First-principles data

[r2SCAN+rVV10, harmonic] NaCd2InTe4 in I-42m: ω_upper/ω_lower of the lowest phonon gap (r2SCAN, 1 if none) = 1.07, ZPVE (r²SCAN) = 20.0 meV/atom, r2SCAN vibrational entropy at 298 K = 376.0 J/(mol K)
[r2SCAN, harmonic] Ba2ZrTaO6 in Fm-3m: ω_upper/ω_lower of the lowest phonon gap (r2SCAN, 1 if none) = 1.13, ZPVE (r²SCAN) = 54.4 meV/atom, r2SCAN vibrational entropy at 298 K = 237 J/(mol K)
[r2SCAN, harmonic] Pr2ZnNiO6 in P21/c, element: Ni: ω_upper/ω_lower of the lowest phonon gap (r2SCAN, 1 if none) = 1.02, ZPVE (r²SCAN) = 61.2 meV/atom, r2SCAN vibrational entropy at 298 K = 206 J/(mol K), mean vibration frequency of nickel atoms with the r²SCAN meta-GGA = 362 1/cm, nickel mean force constant ⟨F⟩ calculated with r2SCAN = 535 N/m, single-axis r.m.s. atomic displacement √⟨u²⟩ of Ni at T = 0 K (r2SCAN meta-GGA) = 0.0322 angstrom
[r2SCAN, harmonic] CaPd4Ge2 in P42/mnm, element: Pd: ω_upper/ω_lower of the lowest phonon gap (r2SCAN, 1 if none) = 1, ZPVE (r²SCAN) = 27.0 meV/atom, r2SCAN vibrational entropy at 298 K = 255.5 J/(mol K), mean vibration frequency of palladium atoms with the r²SCAN meta-GGA = 127 1/cm, palladium mean force constant ⟨F⟩ calculated with r2SCAN = 116 N/m, single-axis r.m.s. atomic displacement √⟨u²⟩ of Pd at T = 0 K (r2SCAN meta-GGA) = 0.0384 angstrom
[r2SCAN+rVV10, harmonic] MgBe4Se5 in I-4, element: Mg: ω_upper/ω_lower of the lowest phonon gap (r2SCAN, 1 if none) = 1.46, ZPVE (r²SCAN) = 54.5 meV/atom, r2SCAN vibrational entropy at 298 K = 237 J/(mol K), mean vibration frequency of magnesium atoms with the r²SCAN meta-GGA = 275 1/cm, mean force constant of Mg from dispersion-corrected r2SCAN = 121 N/m, single-axis r.m.s. atomic displacement √⟨u²⟩ of Mg at T = 0 K (r2SCAN meta-GGA) = 0.0569 angstrom
[r2SCAN, harmonic] NaGaTe2 in I4/mcm: ω_upper/ω_lower of the lowest phonon gap (r2SCAN, 1 if none) = 1.06, ZPVE (r²SCAN) = 20.2 meV/atom, r2SCAN vibrational entropy at 298 K = 180.8 J/(mol K)
[r2SCAN, harmonic] lithium zirconium nitride (Li2ZrN2) in P-3m1, element: N: ω_upper/ω_lower of the lowest phonon gap (r2SCAN, 1 if none) = 1, ZPVE (r²SCAN) = 77.4 meV/atom, r2SCAN vibrational entropy at 298 K = 71.0 J/(mol K), mean vibration frequency of nitrogen atoms with the r²SCAN meta-GGA = 475 1/cm, nitrogen mean force constant ⟨F⟩ calculated with r2SCAN = 196 N/m, single-axis r.m.s. atomic displacement √⟨u²⟩ of N at T = 0 K (r2SCAN meta-GGA) = 0.0525 angstrom
[r2SCAN, harmonic] ordered PdIn0.5Al0.5 in Fm-3m: ω_upper/ω_lower of the lowest phonon gap (r2SCAN, 1 if none) = 1.14, ZPVE (r²SCAN) = 25.3 meV/atom, r2SCAN vibrational entropy at 298 K = 79.0 J/(mol K)
[r2SCAN, harmonic] YScSi2O7 in P2/c: ω_upper/ω_lower of the lowest phonon gap (r2SCAN, 1 if none) = 1.03, ZPVE (r²SCAN) = 86.2 meV/atom, r2SCAN vibrational entropy at 298 K = 173 J/(mol K)
[r2SCAN+rVV10, harmonic] BiCuTe2 in P3m1: ω_upper/ω_lower of the lowest phonon gap (r2SCAN, 1 if none) = 1, ZPVE (r²SCAN) = 17.8 meV/atom, r2SCAN vibrational entropy at 298 K = 190.0 J/(mol K); vs lab value: BiCuTe2 (phase not stated): standard entropy = 200 J/(mol K) (298 K, EMF)
[r2SCAN, harmonic] Hf2ZnN in P63/mmc: ω_upper/ω_lower of the lowest phonon gap (r2SCAN, 1 if none) = 2.06, ZPVE (r²SCAN) = 41.9 meV/atom, r2SCAN vibrational entropy at 298 K = 124.0 J/(mol K), harmonic vibrational heat capacity per unit volume at 298 K calculated with r2SCAN = 2.341 MJ/(m³·K)
[r2SCAN, harmonic] lanthanum(III) fluoride (LaF3) in Pm-3n: ω_upper/ω_lower of the lowest phonon gap (r2SCAN, 1 if none) = 1, ZPVE (r²SCAN) = 42.9 meV/atom, r2SCAN vibrational entropy at 298 K = 111.2 J/(mol K); vs lab value: LaF3 (P-3c1): standard entropy = 107 J/(mol K) (298.15 K, calorimetric value)
[r2SCAN, harmonic] Sc3AlB in Pm-3m: ω_upper/ω_lower of the lowest phonon gap (r2SCAN, 1 if none) = 1.07, ZPVE (r²SCAN) = 43.6 meV/atom, r2SCAN vibrational entropy at 298 K = 138.0 J/(mol K)
[r2SCAN, harmonic] beta1-NiZn: ω_upper/ω_lower of the lowest phonon gap (r2SCAN, 1 if none) = 1, ZPVE (r²SCAN) = 34.1 meV/atom, r2SCAN vibrational entropy at 298 K = 60.6 J/(mol K)
[r2SCAN, harmonic] Dy2Zr2N3 in C2/m: ω_upper/ω_lower of the lowest phonon gap (r2SCAN, 1 if none) = 1.47, ZPVE (r²SCAN) = 52.2 meV/atom, r2SCAN vibrational entropy at 298 K = 164.5 J/(mol K)
[r2SCAN+rVV10, harmonic] BiPa2S6 in P-3: ω_upper/ω_lower of the lowest phonon gap (r2SCAN, 1 if none) = 1.09, ZPVE (r²SCAN) = 33.4 meV/atom, r2SCAN vibrational entropy at 298 K = 299.7 J/(mol K)
[r2SCAN, harmonic] Be2B2O5 in Pna21: ω_upper/ω_lower of the lowest phonon gap (r2SCAN, 1 if none) = 1, ZPVE (r²SCAN) = 127.5 meV/atom, r2SCAN vibrational entropy at 298 K = 59.4 J/(mol K)
[r2SCAN, harmonic] Sc7Sn3N2 in I4/mmm: ω_upper/ω_lower of the lowest phonon gap (r2SCAN, 1 if none) = 1.11, ZPVE (r²SCAN) = 42.4 meV/atom, r2SCAN vibrational entropy at 298 K = 330 J/(mol K)
[r2SCAN, harmonic] Cs2Ba4CuZn4Ge4Si25 in I-4: ω_upper/ω_lower of the lowest phonon gap (r2SCAN, 1 if none) = 1.04, ZPVE (r²SCAN) = 42.5 meV/atom, r2SCAN vibrational entropy at 298 K = 1132 J/(mol K)
[r2SCAN+rVV10, harmonic] SnMo2O8 in C2: ω_upper/ω_lower of the lowest phonon gap (r2SCAN, 1 if none) = 1.02, ZPVE (r²SCAN) = 73.8 meV/atom, r2SCAN vibrational entropy at 298 K = 211 J/(mol K)
[r2SCAN, harmonic] 9R perovskite barium metasilicate (BaSiO3), element: Si: ω_upper/ω_lower of the lowest phonon gap (r2SCAN, 1 if none) = 1, ZPVE (r²SCAN) = 73.4 meV/atom, r2SCAN vibrational entropy at 298 K = 88.5 J/(mol K), mean vibration frequency of silicon atoms with the r²SCAN meta-GGA = 455 1/cm, silicon mean force constant ⟨F⟩ calculated with r2SCAN = 408 N/m, single-axis r.m.s. atomic displacement √⟨u²⟩ of Si at T = 0 K (r2SCAN meta-GGA) = 0.0415 angstrom; vs lab value: BaSiO3 (P212121): standard entropy = 26.2 cal/(mol K) (298 K)
[r2SCAN, harmonic] Cu3InO6 in R-3: ω_upper/ω_lower of the lowest phonon gap (r2SCAN, 1 if none) = 1.29, ZPVE (r²SCAN) = 66.2 meV/atom, r2SCAN vibrational entropy at 298 K = 200 J/(mol K)
[r2SCAN, harmonic] Ta2W2As in P4mm: ω_upper/ω_lower of the lowest phonon gap (r2SCAN, 1 if none) = 1, ZPVE (r²SCAN) = 30.2 meV/atom, r2SCAN vibrational entropy at 298 K = 164.5 J/(mol K)
[r2SCAN, harmonic] ZnTi2N3 in R3m: ω_upper/ω_lower of the lowest phonon gap (r2SCAN, 1 if none) = 1.09, ZPVE (r²SCAN) = 66.4 meV/atom, r2SCAN vibrational entropy at 298 K = 114.0 J/(mol K)
[r2SCAN, harmonic] Co2HfGe in Fm-3m: ω_upper/ω_lower of the lowest phonon gap (r2SCAN, 1 if none) = 1, ZPVE (r²SCAN) = 32.6 meV/atom, r2SCAN vibrational entropy at 298 K = 124.0 J/(mol K)
[r2SCAN, harmonic] Ba3Ta2O7 in I4/mmm: ω_upper/ω_lower of the lowest phonon gap (r2SCAN, 1 if none) = 1.11, ZPVE (r²SCAN) = 52.6 meV/atom, r2SCAN vibrational entropy at 298 K = 298 J/(mol K)
[r2SCAN, harmonic] La3Ti4O12 in Im-3: ω_upper/ω_lower of the lowest phonon gap (r2SCAN, 1 if none) = 1, ZPVE (r²SCAN) = 61.2 meV/atom, r2SCAN vibrational entropy at 298 K = 399 J/(mol K)
[r2SCAN, harmonic] HfVSi in I4/mmm: ω_upper/ω_lower of the lowest phonon gap (r2SCAN, 1 if none) = 1.13, ZPVE (r²SCAN) = 44.4 meV/atom, r2SCAN vibrational entropy at 298 K = 78.0 J/(mol K), harmonic vibrational heat capacity per unit volume at 298 K calculated with r2SCAN = 2.296 MJ/(m³·K)
[r2SCAN, harmonic] Zr2WN2 in P4/nmm: ω_upper/ω_lower of the lowest phonon gap (r2SCAN, 1 if none) = 1.64, ZPVE (r²SCAN) = 58.4 meV/atom, r2SCAN vibrational entropy at 298 K = 105.5 J/(mol K)
[r2SCAN, harmonic] Ca2Pd4As3 in I-4m2: ω_upper/ω_lower of the lowest phonon gap (r2SCAN, 1 if none) = 1, ZPVE (r²SCAN) = 26.4 meV/atom, r2SCAN vibrational entropy at 298 K = 344.7 J/(mol K)
[r2SCAN, harmonic] tungsten(IV) oxide (WO2) in P21: ω_upper/ω_lower of the lowest phonon gap (r2SCAN, 1 if none) = 1.04, ZPVE (r²SCAN) = 76.0 meV/atom, r2SCAN vibrational entropy at 298 K = 48.3 J/(mol K); vs lab value: WO2 (P21/c): standard entropy = 50.5 J/(mol K) (298 K)
[r2SCAN, harmonic] SrCaTi2O6 in R3: ω_upper/ω_lower of the lowest phonon gap (r2SCAN, 1 if none) = 1.29, ZPVE (r²SCAN) = 62.8 meV/atom, r2SCAN vibrational entropy at 298 K = 200 J/(mol K)